Laboratory data

- PbBi4Te7 (hexagonal layered, alternating Bi2Te3 and PbBi2Te4 blocks, P-3m1, Z = 1, 300 K, powder XRD): unit cell volume (experimental) 415.2 Å³
- VO2 (rutile, P42/mnm, 6 atoms per cell, metallic phase, above 340 K transition): unit cell volume (experimental) 59.15 Å³
- TbS (NaCl type, Fm-3m, Z = 4): unit cell volume (experimental) 167.9 Å³
- PdSb (sudburyite, P63/mmc, Z = 2): unit cell volume (experimental) 80.88 Å³
- BaO2 (I4/mmm, Z = 2, diffraction): unit cell volume (experimental) 99.09 Å³
- BaU11Ge2O38 (P-31c, 104 atoms per cell, 296 K, diffraction): unit cell volume (experimental) 1546 Å³
- NiFe2O4 (Fd-3m, 56 atoms per cell, x-ray analysis): unit cell volume (experimental) 580.1 Å³
- LiV2O4 (spinel, Fd-3m, 56 atoms per cell, 200 K): unit cell volume (experimental) 558.7 Å³
- FeH16C4N2Cl4 (Pccn, Z = 4, 296 K, diffraction): unit cell volume (experimental) 1141 Å³
- SiO2 (high-cristobalite, Fd-3m, 24 atoms per cell): unit cell volume (experimental) 362.4 Å³
- BaC2O4N8H6 (C2/c, Z = 4, 298 K, diffraction): unit cell volume (experimental) 871.6 Å³
- C7H7OS (P-1, Z = 2, 298 K, diffraction): unit cell volume (experimental) 333.9 Å³
- CdPdF6 (R-3, hexagonal axes, Z = 3, diffraction): unit cell volume (experimental) 321.6 Å³
- K2TiCl6 (Fm-3m, 36 atoms per cell, diffraction): unit cell volume (experimental) 938.9 Å³
- C8H8O3 (P-1, Z = 2, 296 K, diffraction): unit cell volume (experimental) 371.1 Å³
- Hf3Al2 (Zr3Al2 type, P42/mnm, 20 atoms per cell): unit cell volume (experimental) 392.1 Å³
- Pt8In2As (tetragonal, P4/mmm, Z = 1): unit cell volume (experimental) 176.1 Å³
- ThRh3 (Cu3Au type, Pm-3m, 4 atoms per cell): unit cell volume (experimental) 70.91 Å³
- Co9S8 (Fm-3m, Z = 4, actual composition Co8.85S8, X-ray diffraction): unit cell volume (experimental) 977.1 Å³
- KVPO5 (Pna21, Z = 8, diffraction): unit cell volume (experimental) 854.3 Å³
- HoH2 (fcc, Fm-3m, Z = 4): unit cell volume (experimental) 137.8 Å³
- MgZn2 (P63/mmc, 12 atoms per cell, diffraction): unit cell volume (experimental) 194.8 Å³
- H7CNO (Pbca, 80 atoms per cell, 180 K, diffraction): unit cell volume (experimental) 667.1 Å³
- CdC5O2N3H6Cl3 (C2/c, Z = 8, 150 K, diffraction): unit cell volume (experimental) 2174 Å³